Formula	Space group	System	Method	Remark	Result	experiment
P6/mmm TaB2(10-11) on Pnnm In4Te3(010)	-	-	r2SCAN+rVV10	this method failed a lab check: work of separation	work of separation 0.51 J/m²	-
orthorhombic Sr3Mn2N4	Pnna	-	r²SCAN	-	mean electron mass 4.50 m_e	-
orthorhombic HgPdRh2O6	Cmmm	-	r²SCAN	-	field gradient Vzz (Rh) -3.74 ×10²¹ V/m²; field gradient's asymmetry (Rh) 0.96	-
TaPd9In2	P4/mmm	neutral Pd vacancy, site 2e at 0 0.5 0.5, Pd-rich	r²SCAN	-	unrelaxed formation energy 1.37 eV; change of net moment 0.0 μB	-
monoclinic Sc5SiSe5(001) surface	C2/m	half a plane of Se termination above ScSe	r²SCAN	-	surface energy 0.72 J/m2	-
monoclinic WF5	C2/c	-	HSE	-	electronic permittivity 2.46; refractive index 1.57; birefringence 0.084; reflectance below the gap 0.049; electronic polarisability 6.15 Å³ per formula unit	-
tetragonal Nb5AlSb2	I4/mcm	-	r²SCAN	-	colour CIELAB (L*) 79; colour CIELAB (a*) 0.00; colour CIELAB (b*) 3; colour CIELAB (C*) 3	-
tetragonal CdP2	I4_122	oxygen substituting for phosphorus	r2SCAN with HSE06 band edges	-	transition level above valence band (+1/-1) 1.19 eV; transition level below conduction band (+1/-1) 0.18 eV	-
Ag2GaAlSe4	I-4	-	r²SCAN	-	electronic permittivity by r2SCAN 6.83	-
orthorhombic In2Se3	Imm2	zinc substituting for indium	r2SCAN+rVV10 with HSE06 band edges	further charges may be stable	unpaired electrons (charge 0) 1; unpaired electrons (charge -1) 0.00	-
monoclinic K3NbBr2Cl6	C2/m	-	r2SCAN with spin–orbit coupling	-	valence spin splitting 0.00 meV; valence spin splitting coefficient α 0.00 eV Å; conduction spin splitting 0.00 meV; conduction spin splitting coefficient α 0.00 eV Å	-
rhombohedral VNiRh2	R-3m	-	r²SCAN	-	energy of formation -0.34 eV/atom	-
tetragonal Ba2CuWO6	I4/mmm	-	r²SCAN	-	volume 13.5 Å³/atom	Ba2CuWO6 (I4/m): volume = 13.37 Å³/atom (diffraction)
rhombohedral Ti2Mo5	R-3m	-	r²SCAN	-	resistivity times mean free path along worst axis 9.81 ×10⁻¹⁶ Ω m²	-
Cr2B	I4/mcm	(211) surface, no spin	r²SCAN	-	work function 4.91 eV	Cr2B (phase not stated): work function = 2.58 eV (298 K)
Sr3Ag3Au	C2/m	-	r²SCAN	-	plasma frequency 3.34 eV; rms Fermi velocity 4.77 ×10⁵ m/s; resistivity times mean free path 23.8 ×10⁻¹⁶ Ω m²; lowest plasma frequency 2.97 eV; highest plasma frequency 3.82 eV; resistivity times mean free path along best axis 21.1 ×10⁻¹⁶ Ω m²	-
SrIrIn2	Cmcm	-	r²SCAN	-	mean Bader charge (Sr) 1.36 e; mean Bader charge (Ir) -1.54 e; mean Bader charge (In) 0.09 e	-
cubic Ag7Al	Fm-3m	-	r²SCAN	metallic, and in good metals electrons carry most of the heat	electronic thermal conductivity by Wiedemann Franz at 300 K 150 W/(m K); bulk over shear modulus 3.21; longitudinal sound speed 3.99 km/s; transverse sound speed 1.87 km/s; mean sound speed 2.11 km/s; Debye temperature 244 K; minimum lattice thermal conductivity 0.65 W/(m K)	-
NiAuPd3Ag	P-6m2	-	PET-OMat-S (machine-learned potential)	-	lowest optical phonon at the zone centre (negative if imaginary) -61.91 cm⁻¹	-
In2AlVO6	R3	at 600 K	r2SCAN+U	-	lattice thermal conductivity (a) 4.1 W/(m K); lattice thermal conductivity (b) 4.1 W/(m K); lattice thermal conductivity (c) 4.3 W/(m K)	-
TlMo3Se3	P63/m	(11-20) surface	r²SCAN	-	surface energy 0.18 J/m2	-
monoclinic Ca2AgBiTe4	P2/m	-	r²SCAN	-	mean distance from the Te site to its 6 nearest neighbours 3.161 Å	-
Cu3Sc2(SeO3)6	P21/c	-	r²SCAN	-	energy above hull 0.0 meV/atom; cohesive energy 4.31 eV/atom; density 4.18 g/cm³	-
orthorhombic ZnBeSe2	Pmn2_1	-	r²SCAN	-	mean on site force constant (Zn) 111 N/m; mean on site force constant (Be) 110 N/m; mean on site force constant (Se) 155 N/m	-